With PBE+D3, we obtain for Ba₂ZnSi₂O₇ (C2/c) a V/N of 14.9 Å^3/atom. In experiments on Ba2ZnSi2O7 (C2/c), the volume is 14.81 Å³/atom (293 K, diffraction).

With HSE06, we obtain for ordered ZrI₀.₅Cl₂.₅ (Amm2) a theoretical electronic band gap of 0.96 eV.

Calculations on Y₈As₃PTe₄ (R3̄m) with r2SCAN+rVV10 yield a DOS at EF of 0.40 per eV per atom.

With r2SCAN, we obtain for CaGe₄O₉ (C2) a Fröhlich coupling constant α for electrons of 2.05, an electron polaron stabilization energy of 130 meV, an effective mass of the electron polaron of 0.54 mₑ and an effective LO phonon energy ħω_LO of 62 meV.

Calculations on LaScNi₂Sn₂ (P3̄m1) with r2SCAN yield an average Bader volume of La of 24.2 Å^3, an average Bader volume of Sc of 11.0 Å^3, an average Bader volume of Ni of 18.3 Å^3 and an average Bader volume of Sn of 26.9 Å^3.

With r2SCAN+U, we obtain for CsLi₂UBr₆ (C2/c) an electric field gradient (EFG) Vzz at cesium nuclei of -6.72 ×10²¹ V/m², a η of the EFG at Cs of 0.63, an absolute value of the nuclear quadrupole coupling constant of cesium of 0.557 MHz, a position of the highest-frequency peak in the cesium NQR spectrum of 0.114 MHz, an electric field gradient (EFG) Vzz at lithium nuclei of 0.028 ×10²¹ V/m² and a η of the EFG at Li of 0.26.

Calculations on Sc₃Bi₂Se (Fddd) with r2SCAN yield a DOS at EF of 0.44 per eV per atom.

Calculations on TlSn₂Cl₅ (I4/mcm) with r2SCAN+rVV10 yield an average Bader volume of Tl of 29.3 Å^3, an average Bader volume of Sn of 21.6 Å^3 and an average Bader volume of Cl of 28.9 Å^3.